Formula, Symmetry, Functional, Remark, Result, measured
3C-Ag, -, MS2, doubtful, DOS within ~0.2 eV of EF 0.262 states/eV per atom, -
YBiSe3, "Pna21, orthorhombic", r²SCAN+rVV10, -, calculated density 6.20 g cm⁻³; cohesive energy of the solid 4.27 eV per atom, -
NaAuTe4, "P21/c, monoclinic", r²SCAN+rVV10, -, calculated density 6.52 g cm⁻³; energy above the convex hull of competing phases 91 meV atom⁻¹; cohesive energy of the solid 2.74 eV per atom, -
Ni3PtAl4, "Im-3m, cubic", DFT (PBEsol), -, volume per atom 12.5 Å^3/atom, -
NiAs-type CuSn, "P63/mmc, hexagonal", r2SCAN meta-GGA, -, calculated energy band gap 0.00 eV, -
LaNdCuO4, "I4mm, tetragonal", DFT (PBE), -, volume per atom 13.9 Å^3/atom, -
TaMo2, P-3m1, r2SCAN meta-GGA, -, formation energy -0.11 eV per atom, -
HfSiS, "P4/nmm, tetragonal", DFT-LDA, -, volume per atom 15.9 Å^3/atom, volume = 16.52 Å³/atom (diffraction)